Values from experiment

- CeTl5Fe2N12O24 (Pn-3, Z = 2, diffraction): unit cell volume (experimental) 1181 Å³, or 13.42 Å³ per atom
- Ca2SnO4 (Pbam, Z = 2, diffraction): unit cell volume (experimental) 182.3 Å³, or 13.02 Å³ per atom